First-principles data

Compound	Symmetry	Case	Method	Remark	Result	lab value
copper germanium telluride (Cu2GeTe3)	Imm2	uniaxial strain ∥ [001]: +0.5%	r²SCAN	-	volume per atom 26.8 Å^3/atom	-
intermetallic CrPt4	C2/m	-	r²SCAN	-	DOS within ~0.4 eV of EF 1.117 states/eV per atom; max. atomic spin moment ms 3.158 μB	-
C20H22N2NiO10S2	P-1	-	r2SCAN+rVV10 shifted to the HSE06 gap	-	static refractive index n(0) 1.76; high-frequency dielectric constant 3.09; refractive index n (λ = 589 nm) 1.81; long-wavelength Δn 0.365; birefringence (λ = 589 nm) 0.417; V-number 20	-
barium silver selenide (BaAg2Se2)	C2/c	-	r2SCAN+rVV10	-	elastic stiffness constant C46 -1.5 GPa	-
potassium lithium gallium fluoride (K2LiGaF6)	Fm-3m	Li on the Ga site, growth conditions giving the lowest defect formation energy	r2SCAN with HSE06 band edges	further charges may be stable	formation energy (charge -1, Fermi level at VBM) 3.27 eV; formation energy (charge -2, Fermi level at VBM) 7.52 eV	-
VW4Cr	P4/mmm	-	r²SCAN	-	V 3d orbital occupancy per atom 3.9; vanadium 3d band centre (filled states only, Fermi level at zero) -1.90 eV; W 5d orbital occupancy per atom 4.9; tungsten 5d band centre (filled states only, Fermi level at zero) -2.85 eV; Cr 3d orbital occupancy per atom 5.2; chromium 3d band centre (filled states only, Fermi level at zero) -2.25 eV	-
KV3Si2O9	P63/mmc	-	r2SCAN+U	-	magnetic moment per atom 0.00 μB per atom	-
barium niobium oxide (BaNb8O14)	Pbam	(110) face, terminated by half a plane of Ba2O2 over Nb, from the bulk band edges	r²SCAN	-	surface EA 3.31 eV	-
NaBS4O14	P21/c	-	r2SCAN shifted to the HSE06 gap	-	index of refraction along b at a wavelength of 589 nm 1.52; real part of the refractive index at 589 nm with the electric field 15° off the a axis 1.53; index of refraction at 589 nm for light polarized 35° from the c-axis 1.54	-
sodium tantalum oxide (NaTaO2)	P-6m2	(10-10) face	r²SCAN	may be polar	E_surf 1.74 J m⁻²	-
CH4LiO3P	P21/c	-	r2SCAN+rVV10	without LO-TO splitting	highest optical phonon frequency at Γ 3124 1/cm	-
intermetallic WCo3Al2	P4/mmm	under biaxial strain of -1.5% in the (001) plane	r²SCAN	-	frequency of the lowest Γ-point optical mode (negative values denote imaginary frequencies) 126.5 1/cm	-
ordered Ge0.25Si0.75	C2/m	-	GFN1-xTB (tight binding)	without LO-TO splitting	highest optical phonon frequency at Γ 441 1/cm	Ge0.25Si0.75 (diamond-type random alloy, Fd-3m): highest zone-centre phonon = 502 cm⁻¹ (film, 300 K, Raman scattering)
intermetallic Cu3Au2Zn2	C2/m	-	r²SCAN	-	ε″ (interband, 3 eV) 7.7; ε″ (interband, 5 eV) 5.1	-
Sr2HfS4	Pbam	electrons	HSE06 + spin-orbit coupling	-	S (900 K, doping 1e+18 cm⁻³) -648 μV K⁻¹; S (900 K, doping 1e+19 cm⁻³) -451 μV K⁻¹; S (900 K, doping 1e+20 cm⁻³) -259 μV K⁻¹; S (900 K, doping 1e+21 cm⁻³) -90 μV K⁻¹	-
rubidium thallium antimonide (RbTlSb)	C2/m	-	r2SCAN+rVV10	-	L* 69; CIELAB red-green coordinate a* 2; CIELAB yellow-blue coordinate b* -5; C*ab 5	-
rutile-type iridium oxide	-	-	HSE	-	DOS within ~0.2 eV of EF 0.384 states/eV per atom	-
La4P2Te	R-3m	-	r2SCAN+rVV10	-	closest La–P contact distance 2.96 Å; closest La–Te contact distance 3.27 Å	-
beryllium telluride (BeTe)	F-43m	-	r²SCAN	-	hole polaron binding energy (Fröhlich model) 14 meV; Fröhlich polaron binding energy Ep (electron) 14 meV	-
Na2Sn3F8	P1	-	r²SCAN	-	energy above the hull (EAH) 66 meV/atom; cohesion energy 4.01 eV atom⁻¹; crystal density 4.07 g/cm^3; formation enthalpy with spin-orbit coupling -2.542 eV atom⁻¹	-
tin thiohypodiphosphate (Sn2P2S6)	P21/c	-	r²SCAN	-	elastic stiffness constant C11 60.3 GPa; elastic stiffness constant C12 10.4 GPa; elastic stiffness constant C13 14.6 GPa; elastic stiffness constant C22 21.5 GPa; elastic stiffness constant C23 15.4 GPa; elastic stiffness constant C33 26.5 GPa	-
aluminum arsenide (AlAs)	-	O on the As site neighboring Si on the Al site	HSE	shallow levels aren't counted	highest stable charge state 2 e; lowest stable q 0 e	-
Tb2Pd2Pb	P4/mbm	-	r²SCAN	-	phonon cutoff frequency 164 1/cm; DOS-weighted average phonon frequency ωav 90 1/cm; Debye temp. (from avg. phonon frequency) 173 K; widest phononic band gap 24 1/cm; zero-point energy (ZPE) 16.8 meV/atom; constant-volume specific heat capacity at 298 K 0.166 kJ/(kg K)	-
LaNi2Ag3	P6/mmm	-	r2SCAN+rVV10	-	volume per atom 17.8 Å^3/atom	-